Task: estimate the WC result for MgScCuZn in F-43m.
Answer: energy of formation -0.26 eV/atom

Q: What does r2SCAN give for NaGe2N3 in Cmc21?
A: The energy of formation is -0.34 eV/atom.

Q: What does r2SCAN give for MgSiO3 in Pbca?
A: The energy of formation is -3.07 eV/atom.
When it is measured, the formation enthalpy is -1546 kJ/mol, or -3.2052 eV/atom (orthoenstatite, 298 K).

Task: estimate the optB86b-vdW result for ordered ZnGa0.5Al1.5 in P63/mmc.
Answer: energy of formation 0.02 eV/atom

Q: What does r2SCAN give for Na2PdO2 in Immm?
A: The energy of formation is -1.24 eV/atom.

Task: estimate the PBEsol result for Ti2Si in P4/nmm.
Answer: energy of formation -0.69 eV/atom

Task: estimate the r2SCAN result for SrPtZn2 in R3m.
Answer: energy of formation -0.62 eV/atom

Q: What does r2SCAN give for defect chalcopyrite ZnGa2S4 in I-4?
A: The energy of formation is -0.89 eV/atom.

Task: estimate the r2SCAN result for Ag2GaBO4 in P21/c.
Answer: energy of formation -1.49 eV/atom

Q: What does r2SCAN give for KCuThS3 in Cmcm?
A: The energy of formation is -1.69 eV/atom.

Q: What does SCAN+rVV10 give for ordered LaTe0.25Se0.75At in Cm?
A: The energy of formation is -1.93 eV/atom.

Q: What does r2SCAN give for FeCuAl in P4/nmm?
A: The energy of formation is -0.20 eV/atom.

Q: What does PBE+D3 give for Sr(NO3)2 in Pa-3?
A: The energy of formation is -1.17 eV/atom.
Measurements on it find a formation enthalpy of -978.6 kJ/mol (298.15 K, National Bureau of Standards Technical Note 270 selected value).

Q: What does rMS-RPBEl give for Pb3Be3S2Se4 in Cm (remark: doubtful: it includes the strain energy of another functional's geometry)?
A: The energy of formation is -0.47 eV/atom.

Q: What does vdW-DF-cx give for Fe2P-type Pt2Ge in P-62m?
A: The energy of formation is -0.36 eV/atom.

Task: estimate the LAK result for CoSb2O6 in P42/mnm.
Answer: energy of formation -1.56 eV/atom

Q: What does LAK give for Ta2W2Ru in I4/mmm?
A: The energy of formation is -0.27 eV/atom.

Task: estimate the r2SCAN+rVV10 result for La4GeAsI2 in P2/m.
Answer: energy of formation -1.48 eV/atom

Q: What does MACE-MPA-0 (machine-learned potential) give for Cd2Mg3ZnO6 in P1?
A: The energy of formation is -2.01 eV/atom.

Task: estimate the r2SCAN result for Bi2Ir2O7 in Fd-3m.
Answer: energy of formation -1.11 eV/atom

Q: What does r2SCAN+rVV10 give for BiAsS3 in Pnma?
A: The energy of formation is -0.27 eV/atom.

Q: What does r2SCAN give for Ti3CoPt in P21/m?
A: The energy of formation is -0.53 eV/atom.

Q: What does r2SCAN+rVV10 give for RbMg2In2Cl7 in C2/m?
A: The energy of formation is -1.83 eV/atom.

Q: What does r2SCAN+rVV10 give for Cs6H5I in C2/m?
A: The energy of formation is -0.50 eV/atom.

Q: What does r2SCAN+rVV10 give for Y8PTe4Se3 in R-3m?
A: The energy of formation is -1.83 eV/atom.

Task: estimate the r2SCAN result for Co5Zn4 in I4/mmm.
Answer: energy of formation 0.03 eV/atom

Task: estimate the r2SCAN result for YRu2IrB in P4/mmm.
Answer: energy of formation -0.49 eV/atom

Task: estimate the r2SCAN+rVV10 result for B2 RuGa.
Answer: energy of formation -0.34 eV/atom
In the lab, it shows a formation enthalpy of -70.8 kJ/mol, or -0.367 eV per atom (by direct synthesis calorimetry).

Task: estimate the r2SCAN result for Fe8Co2Zn in C2/m.
Answer: energy of formation -0.06 eV/atom

Task: estimate the r2SCAN+SOC result for BaAgSi3 in I4mm.
Answer: energy of formation -0.20 eV/atom

Q: What does r2SCAN give for Ra4Ce3O10 in I4/mmm?
A: The energy of formation is -3.27 eV/atom.

Q: What does r2SCAN+rVV10 give for Ti4CuNi in P4/mmm?
A: The energy of formation is -0.21 eV/atom.